Computed values

Al₂HfN₃ (R-3m) was studied in r2SCAN, where its theoretical density equals 6.41 g cm⁻³, its ΔE vs. competing phases equals 617 meV/atom, its cohesive energy Ec equals 5.76 eV/atom and its density of states at the Fermi energy equals 0.18 per eV per atom.
Experiment gives PbBi2Te4 (R-3m) a density of 7.92 g/cm³ (trigonal) and a = 4.442, c = 41.778 Å (powder X-ray diffraction). rucklidgeite (PbBi₂Te₄) was studied in r²SCAN+rVV10, where its theoretical density equals 7.749 g cm⁻³, its mean nearest-neighbour (NN) spacing equals 3.132 Å, its a equals 4.443 Å and its ⟨d⟩ from the Pb site to its 6 NNs equals 3.221 Å.
Within r2SCAN, MnMoN2 (Pbcm) is found to have a theoretical density of 7.39 g cm⁻³, a ΔE vs. competing phases of 11 meV/atom and a cohesive energy Ec of 5.24 eV/atom.
Within r²SCAN+rVV10, a-B₀.₇Si₀.₃O₁.₆₅ (remark: a learned potential made the glass) is found to have a mass per unit volume of 1.96 g cm⁻³.